Simulation summary

compound  symmetry  lab value  functional  atomic volume [Å3/atom]
strontium iron germanide (SrFeGe)  P4/nmm  -  r2SCAN+rVV10  22
AgCoMnCl6  P-31c  -  r2SCAN+U  22
barium nickel osmium oxide (Ba2NiOsO6)  P-3m1  volume = 13.36 Å³/atom (diffraction)  r2SCAN+U  13
cesium potassium palladium fluoride (Cs2KPd3F12)  C2  -  DFT-r2SCAN  17
Ca4GaSnN2  Amm2  -  DFT-r2SCAN  21
calcium magnesium antimonide (CaMg2Sb2)  I4/mmm  CaMg2Sb2 (P-3m1): volume = 28.51 Å³/atom (diffraction)  PET-OMat-S (machine-learned potential)  28
BIn2OZr4  P-3m1  -  MACE-MPA-0 (machine-learned potential)  18
BaSrCaFeSe6  F-43m  -  DFT-PBEsol  26